Calculated properties

compound; symmetry; case; method; remark; result; observed
Sc3Ru3GaGe2; P-62m; -; r²SCAN; -; formation energy -0.79 eV per atom; -
Sc2Ni2Sn; Cmmm; -; r²SCAN; -; "states at the Fermi level per eV per atom of its element (Sc 3d) 0.61; states at the Fermi level per eV per atom of its element (Ni 3d) 0.38; states at the Fermi level per eV per atom of its element (Sn 5s) 0.041; states at the Fermi level per eV per atom of its element (Sn 5p) 0.47"; -
Sc6P5Cl; C2/m, No. 12; -; r²SCAN; -; mean interband ε2 from 800 to 2500 nm 3.4; -
Ra2LuIrO6; Fm-3m, No. 225; -; r²SCAN; -; mean spins with what they induce (Ir) 1.98 μB; -
LaIrPdP2; P4/nmm, No. 129; -; r²SCAN; -; "field gradient Vzz (La) -1.04 ×10²¹ V/m²; field gradient's asymmetry (La) 0.00; quadrupole coupling size (La) 5.17 MHz; highest NQR line (La) 1.11 MHz"; -
theta-aluminium oxide; C2/m, No. 12; F_O; r²SCAN; -; transition level above valence band (+1/-1) 5.29 eV; -
C24H26N2O14Zn2; P-1, No. 2; -; r2SCAN+rVV10; -; "energy above hull 169 meV/atom; cohesive energy 4.91 eV/atom; density 1.85 g/cm³"; -
Ta8Si3B12; P-62m, No. 189; -; r²SCAN; -; bulk modulus 257 GPa; -
Cd4ZnTe5; R3m; -; r2SCAN+SOC; The undoped crystal's own electrons and holes change the coefficient by 10 μV/K or more up to 10¹⁸ per cm³ at 900 K, and the second set's often at heavier doping and lower temperature too. Those values hang on the gap, and on giving electrons and holes the same relaxation time. r2SCAN usually makes a gap too narrow. HSE06 gives these bands a gap of 1.28 eV; "undoped Seebeck coefficient (600 K) -553 μV/K; undoped Seebeck coefficient (900 K) -367 μV/K"; -
Y2HfS5; Pnma, No. 62; at 300 K; r²SCAN; -; "lattice thermal conductivity (a) 2.8 W/(m K); lattice thermal conductivity (b) 3.8 W/(m K); lattice thermal conductivity (c) 3.4 W/(m K)"; -
Ag2ZrF7; C2/c; -; r²SCAN; elastically unstable; "elastic constant (C11) 198 GPa; elastic constant (C12) 87.5 GPa; elastic constant (C13) 35.2 GPa; elastic constant (C22) 125 GPa; elastic constant (C23) 40.4 GPa; elastic constant (C33) 97.4 GPa"; -
Ca4Ag3Sn; Pmm2, No. 25; -; r²SCAN; -; "colour CIELAB (L*) 82; colour CIELAB (a*) 2; colour CIELAB (b*) 4; colour CIELAB (C*) 4"; -
HgSnCl6; R-3; -; r²SCAN; -; "lowest optical phonon at the zone centre (negative if imaginary) 44.42 cm⁻¹; mean electronic relative permittivity 4.179; long-wavelength refractive index (mean over directions) 2.044"; -
Na2FeSnO4; P2/m, No. 10; -; r2SCAN+U; -; "electron mass (along b) 0.39 m_e; electron mass (at 17° from c) 0.43 m_e; electron mass (at 17° from the normal to the bc plane) 0.48 m_e"; -
In4AlPAs4; Imm2, No. 44; -; r²SCAN; without LO-TO splitting; highest zone-center phonon 353 cm⁻¹; -
Cs2RbRuCl6; Fm-3m, No. 225; -; r2SCAN+rVV10; -; "effective density of valence states at 300 K 4e+20 per cm³; distance to the next valence band of its spin 0.00 eV; distance to the valence top of the other spin 0.36 eV"; -
Na2MgBr2Cl2; I4/mmm, No. 139; -; GGA-PBEsol; -; calculated band gap 3.75 eV; -
CuSeF; P2/m, No. 10; -; r²SCAN; has imaginary modes; "most imaginary phonon frequency -201 cm-1; highest phonon frequency 393 cm-1"; -
BaSn(PO4)2; C2/m, No. 12; -; r²SCAN; -; static dielectric constant 9.7; -
Ba2Sr8Mg; C2/m, No. 12; -; r²SCAN; -; "quadrupole coupling size (Mg) 1.73 MHz; highest NQR line (Mg) 0.477 MHz"; -
NaCuTe; P4/nmm, No. 129; -; r2SCANh; -; volume 22.6 Å³ per atom; volume 22.73 Å³/atom (diffraction)
Mg2Cd4S2TeSe3; C2, No. 5; -; DFT-LDA; -; formation energy -0.75 eV per atom; -
Pd9CuIn2; P4/mmm, No. 123; -; HSE; -; density of states within about 0.4 eV of the Fermi level 0.547 states/eV per atom; -
Ba2SnOS3; Immm, No. 71; -; MS-PBEl; -; electron effective mass 0.34 electron masses; -